DFT results

When monoclinic GaBr3 (gallium(III) bromide) (P21/c) is calculated with MACE-MPA-0 (a learned potential that was trained on PBE), at its own relaxed structure and not DFT's, the E_f is -0.84 eV per atom. Experimentally, GaBr3 (phase not stated) has a formation enthalpy of -386.6 kJ/mol (298 K). We ran r2SCAN on orthorhombic ScZr2C2 (Immm) and found that its E_f is -0.77 eV per atom. When monoclinic C4H3BrN2O (P21/c) is calculated with r2SCAN+rVV10, the E_f is -0.18 eV per atom. When tetragonal Mg8RhIn5 (I-4) is calculated with r2SCAN, the E_f is -0.13 eV per atom. We ran RPA@r2SCAN on cubic RhNiCuSi (F-43m) and found that its E_f is -0.38 eV per atom. When tetragonal Li2CuSn2 (I41/amd) is calculated with r2SCAN, the E_f is -0.32 eV per atom. When ScGa2 (I41/amd) is calculated with r2SCAN, the E_f is -0.56 eV per atom. We ran PBEsol on tetragonal MnPt6In (P4/mmm) and found that its E_f is -0.34 eV per atom. When orthorhombic Fe11InO16 (Cmcm) is calculated with r2SCAN+U, the E_f is -1.66 eV per atom. When monoclinic Mg2TiO4 (magnesium orthotitanate) (C2/m) is calculated with LDA, the E_f is -3.10 eV per atom. As measured, Mg2TiO4 (Fd-3m) has a formation enthalpy of -2165 kJ/mol (298 K). We ran r2SCAN on trigonal CsRb3Zn2H8 (P-3m1) and found that its E_f is -0.28 eV per atom. We ran PET-OMat-S (machine-learned potential) on rhombohedral RbNaLiSb (R3m) and found that its E_f is -0.45 eV per atom. We ran r2SCAN+rVV10 on α-lithium aluminum oxide (R-3m) and found that its E_f is -3.01 eV per atom. Measurements on LiAlO2 (P41212) find a formation enthalpy of -1190 kJ/mol (298 K, Kubaschewski's thermochemical tables). When triclinic Sb4O7 (P-1) is calculated with LDA, the E_f is -1.67 eV per atom. When LiTlHgTe2 (C2/m) is calculated with HSE06, the E_f is -0.54 eV per atom. We ran r2SCAN on Ca2AcBiO6 (R3) and found that its E_f is -2.57 eV per atom.